La₃Pd₄Ge₄ (Immm) was studied in r2SCAN, where its electron-phonon coupling strength equals 0.83, its Σλ_ν/λ for the three lowest phonon branches (ν = 1–3) equals 26 %, its superconducting transition temperature equals 4.3 K, its anisotropic superconducting transition temperature equals 4.6 K, its Tc (McMillan) equals 4.6 K and its Tc (Allen-Dynes) equals 4.8 K. When it is measured, the electron–phonon coupling constant is 0.55 (polycrystal, by McMillan's formula, McMillan formula from Tc and calorimetric Debye temperature) and the superconducting temperature is 2.75 K. Within r2SCAN+U, KCeF₄ (Pnma) is found to have a ΔE_hull of 0.0 meV/atom and a mass density of 4.56 g/cc. Within r2SCAN+rVV10, the (001) surface plane of AgMg₂InSe₄ (I4̄2m) (terminated by a half layer of Mg over 2 Se) is found to have a Δz of surface Mg (positive away from the slab center) of -2.20 Å. RbLaSe4 (P4/nbm) was studied in r2SCAN+rVV10, where its electron density-of-states effective mass equals 2.3 m_0, its effective density of states for electrons at T = 300 K equals 8.5e+19 cm^-3, its gap to the next-higher conduction band equals 0.24 eV, its effective mass of a hole (m*h) equals 0.61 m_0, its density of states effective mass of holes equals 1.3 m_0 and its NV (300 K) equals 3.6e+19 cm^-3. Within r2SCAN, a Cr₃Ge/gallium antimonide (100) Schottky contact is found to have an interface energy of 1.60 J/m2. Within r2SCAN+U, nickel(II) metavanadate (NiV₂O₆) (P1̄) is found to have a hole effective mass at 17° from the c axis of 3.6 m_0, a hole effective mass at 17° from the a axis of 5.5 m_0 and a mh* (7° from b*) of 12 m_0. Within PBEsol, distrontium copper trioxide (Sr₂CuO₃) (Immm) (+1% [001] uniaxial strain) is found to have a lowest ω_opt(Γ) (< 0 if imaginary) of 117.5 1/cm. Ti4IrCu (P4/mmm) was studied in PBEsol, where its second-order elastic constant C33 equals 192.6 GPa, its second-order elastic constant C44 equals 101.6 GPa, its Poisson's ratio (Hill) equals 0.295, its longitudinal sound velocity vl (polycrystalline) equals 5.632 km s⁻¹, its polycrystalline shear wave velocity equals 3.037 km s⁻¹ and its Debye temperature from elastic wave velocities equals 409.4 K. Within r2SCAN, LaMg₃Pd (P2₁/m) is found to have a mean Bader basin volume V_Bader of La of 26.0 Å^3, a mean Bader basin volume V_Bader of Mg of 17.5 Å^3 and a mean Bader basin volume V_Bader of Pd of 40.9 Å^3. Within HSE06, W2TeSe3 (Pm) is found to have a calculated Eg of 0.1 eV. Mg₂Ag₂Al (Immm) was studied in r2SCAN, where its σ_abs/V for a small spherical nanoparticle in water at λ = 400–700 nm equals 12 μm²/μm³ and its σ_abs/V for a small spherical nanoparticle in water at λ = 700–1350 nm equals 4.2 μm²/μm³. C3H4Cl2CuN2S (P21/c) was studied in r2SCAN+rVV10, where its conduction-band effective mass equals 40.00 m_0. CuAgGeSeTe2 (P21) was studied in PBEsol, where its polycrystalline shear wave velocity equals 1.720 km s⁻¹ and its Debye temperature from elastic wave velocities equals 193.6 K. a-Si₄₈Se₂₉Te₂₃ was studied in r2SCAN+rVV10 (remark: a learned potential made the glass), where its ε∞ equals 7.67 and its total static dielectric constant equals 9.56. A lithium atom occupying a mercury lattice site in mercury(II) hydroxide nitrate (Hg(NO₃)(OH)) (P2₁/c) was studied in r2SCAN+rVV10 with HSE06 band edges, where its zero-phonon line for electron capture in charge state 0 equals 2.34 eV, its relaxation energy for electron capture in charge state 0 equals 1.17 eV, its mean phonon energy of the q → q − 1 electron-capture transition with q = 0 equals 62 meV, its emission peak energy for radiative electron capture in charge state 0 equals 1.17 eV and its photoluminescence linewidth at 300 K for recombination of a conduction-band electron with the defect in charge state 0 equals 0.70 eV. Th₇Ir₃ (P6₃mc) was studied in r2SCAN, where its Re(ε) at 633 nm equals -15 and its Im(ε) at 633 nm equals 23. Within r2SCAN, PtOF2 (Cmc21) is found to have a cell volume per atom of 12 Å³ per atom. Within r2SCAN+rVV10, the (110) surface of Ag2CdSnTe4 (I-42m) (ending in CdSnTe2 over Ag2Te2, from the bulk band edges) is found to have a surface electron affinity χ of 5.0 eV. Within HSEsol, rock-salt samarium monosulphide (Fm3̄m) (4f in valence) is found to have a calculated Eg of 0.0 eV. As measured, it has a band gap of 0.09 eV (black phase, NaCl-type, single crystal, electrical resistivity). ZnBeTe₂ (Pmn2₁) was studied in r2SCAN and r2SCAN+rVV10 (remark: signs depend on the cell's orientation), where its r33 Pockels coefficient equals -2.11 pm/V, its r23 Pockels coefficient equals 0.81 pm/V, its r13 Pockels coefficient equals 0.76 pm/V, its r42 Pockels coefficient equals 0.72 pm/V and its r51 Pockels coefficient equals 0.66 pm/V. LaYMg6 (P-6m2) was studied in r2SCAN, where its R(450 nm) equals 58 %, its R(550 nm) equals 66 %, its R(633 nm) equals 65 % and its R(650 nm) equals 65 %. Within r2SCAN, Sc₃GaAl₂N₆ (P3̄m1) is found to have a conduction-band effective mass of 0.43 m_0. Within r2SCAN+rVV10 with HSE06 band edges, SnS2 on Bi2Te3 (remark: this method failed a lab check: barrier for holes) is found to have a valence-band offset (Bi₂Te₃ minus SnS₂) of 1.62 eV. C8H20I4N2O2Pb (C2/c) was studied in r2SCAN+rVV10, where its in-plane electron effective mass equals 0.28 m_0, its electron density-of-states effective mass equals 1.4 m_0, its effective density of states for electrons at T = 300 K equals 4.2e+19 cm^-3, its gap to the next-higher conduction band equals 0.00 eV, its effective mass of a hole (m*h) equals 0.40 m_0 and its intralayer hole effective mass equals 0.26 m_0.